DFT results

LiGdCuTe4 (Pmm2) / r2SCAN+rVV10, harmonic, at constant volume / CV(298 K) from r2SCAN harmonic phonons 166.6 J/(mol K)
hexagonal Sc₄SbTe₃ (P6₃/mmc) / r2SCAN, harmonic, at constant volume / CV(298 K) from r2SCAN harmonic phonons 190.4 J/(mol K)
BaZn2(AsO4)2 (R-3) / r2SCAN, harmonic, at constant volume / CV(298 K) from r2SCAN harmonic phonons 247 J/(mol K)
hexagonal CsPt₂Sn (P6₃/mmc) / r2SCAN, harmonic, at constant volume / CV(298 K) from r2SCAN harmonic phonons 97.6 J/(mol K)
orthorhombic BaZn₂Sb₂ (Pnma) / r2SCAN, harmonic, at constant volume / CV(298 K) from r2SCAN harmonic phonons 121.5 J/(mol K)
tetragonal TiPt₅Si (P4/mmm) / r2SCAN, harmonic, at constant volume / CV(298 K) from r2SCAN harmonic phonons 163.8 J/(mol K)
B6O (R-3m) / r2SCAN, harmonic, at constant volume / CV(298 K) from r2SCAN harmonic phonons 70.7 J/(mol K) [observed: B0.857143O0.142857 (alloy, R-3m): heat capacity 10.24 J/(mol K) (298.15 K, calorimetric data of Tsagareishvili et al.)]
cubic Co₇PdSi₁₆ (Fm3̄m) / r2SCAN, harmonic, at constant volume / CV(298 K) from r2SCAN harmonic phonons 504 J/(mol K)